With r2SCAN+U, we obtain for the manganese chromium molybdenum oxide MnCr<sub>2</sub>MoO<sub>8</sub> [Cmmm, No. 65] a C44 of 128 GPa, a C55 of 123 GPa and a C66 of 38.1 GPa.
Calculations on RbK2Mn2F7 [I4/mmm] with r2SCAN+U yield an electron occupation of the 4p subshell per rubidium atom of 6.0, a mean energy of the filled rubidium 4p states measured from the valence band edge of -9.66 eV, an electron occupation of the 3p subshell per potassium atom of 6.0, a mean energy of the filled potassium 3p states measured from the valence band edge of -12.47 eV, an electron occupation of the 3d subshell per manganese atom of 5.2 and a mean energy of the filled manganese 3d states measured from the valence band edge of -1.65 eV.
Calculations on the nickel interstitial (Ni<sub>i</sub>) in lutetium hafnate [C2/m, No. 12] with the study of a defect (r2SCAN, against HSE06's band edges) yield a formation energy of the defect with the Fermi level at mid-gap, under growth conditions that favour it of 1.59 eV and a formation energy of the interstitial with the Fermi level at midgap, referenced to the pure element of 1.59 eV.
Calculations on NbNi6Zn5 [P2/m] with r2SCAN meta-GGA yield an EFG V<sub>zz</sub> (Nb) of 1.50 ×10²¹ V/m², an EFG asymmetry (Nb) of 0.28, a magnitude of C<sub>Q</sub>(Nb) of 11.6 MHz and a highest Nb NQR frequency of 1.92 MHz.
With r2SCAN+U, we obtain for nickel orthotitanate [Fd-3m, No. 227] (absolute temperature 600 K) a percentage ratio of third-order to harmonic forces under classical thermal sampling of 24, a four-phonon share of heat-carrying phonon scattering in per cent of 7 and a percentage contribution of tunneling to thermal conductivity of 7.
With r2SCAN+rVV10, we obtain for C16H11F3O [P-1] an avg. Bader charge (C) of 0.15 e, an avg. Bader charge (H) of 0.08 e, an avg. Bader charge (O) of -1.19 e and an avg. Bader charge (F) of -0.68 e.
With r2SCAN+rVV10, we obtain for the cesium bismuth protactinium sulfide Cs<sub>2</sub>Bi<sub>2</sub>PaS<sub>6</sub> [C2/m, No. 12] an electron effective mass at 3° from the a axis of 0.71 m₀, a b-axis electron effective mass of 0.93 m₀ and an electron effective mass at 3° from c* of 14 m₀.
Calculations on HfIr2 [C2/m] with r2SCAN meta-GGA yield a Fermi-level DOS including spin-orbit effects of 0.41 per eV per atom and a spin-orbit-corrected cohesive energy E<sub>coh</sub> of 7.13 eV/atom.
Calculations on β-tungsten disilicide (uniaxially strained by +1% along [0001]) with vdW-DF3-opt1 yield a mean atomic volume of 13.6 A^3/atom. Experiment gives unstrained WSi2 (I4/mmm) a volume of 13.48 Å³/atom (diffraction).
Calculations on Sr<sub>6</sub>V<sub>5</sub>C<sub>5</sub>F<sub>12</sub> [P-4m2, No. 115] with r2SCAN meta-GGA yield a heat of formation of -2.85 eV/atom.
Calculations on Heusler Ni<sub>2</sub>CuSn (uniaxially strained by -0.75% along [001]) with r2SCAN meta-GGA yield a near-Fermi-level density of states (DOS, window half-width ≈ 0.2 eV) of 0.519 states/eV per atom, a Fermi-surface average of v<sub>F</sub> of 6.477 10⁵ m/s, a total energy per atom referenced to zero strain of 0.035 meV atom⁻¹ and a uniaxial stress (+ tensile, − compressive) of -0.106 GPa.
With RPA+ on HSE06's orbitals, we obtain for interstitial nitrogen diffusion in orthorhombic yttrium trifluoride (charge state -3) (remark: r2SCAN's barrier changed by +0.31 eV from the smaller supercell to the larger, so it may not be converged in the cell's size; r2SCAN's value in the smaller cell, where this and the later corrections are taken, differs from the larger cell's by 0.31 eV; this method missed its lab check) an E<sub>mig</sub> for diffusion along [0 0 1] of 1.63 eV.
With r2SCAN meta-GGA, we obtain for La<sub>2</sub>MgAu<sub>3</sub>Sn<sub>4</sub> intermetallic [P-4m2, No. 115] a heat of formation of -0.66 eV/atom.
With r2SCAN with HSE06 band edges, we obtain for a substitutional antimony impurity at the tin site (SbSn) in olivine-type Mg<sub>2</sub>SnS<sub>4</sub> a FWHM at 300 K of the luminescence from hole capture by a centre of charge 0 of 0.47 eV.
Calculations on the scandium ruthenium boride ScRu<sub>4</sub>B<sub>4</sub> [I4<sub>1</sub>/acd, No. 142] with r2SCAN meta-GGA yield an EFG V<sub>zz</sub> (Sc) of -2.54 ×10²¹ V/m², an EFG asymmetry (Sc) of 0.17, a magnitude of C<sub>Q</sub>(Sc) of 13.5 MHz, a highest Sc NQR frequency of 2.89 MHz, an EFG V<sub>zz</sub> (Ru) of -6.18 ×10²¹ V/m² and an EFG asymmetry (Ru) of 0.70.
Calculations on the hafnium titanium nitride HfTi<sub>2</sub>N [Cmmm, No. 65] with r2SCAN meta-GGA yield a plasma frequency of 3.6 eV, a root-mean-square Fermi velocity of 0.44 ×10⁶ m/s, a density of states at the Fermi level for both spins of 0.39 per eV per atom, an electron–phonon coupling constant λ of 0.24, a λ<sub>tr</sub> of 0.29 and a phonon energy at which the cumulative transport electron-phonon coupling reaches half its total of 25 meV.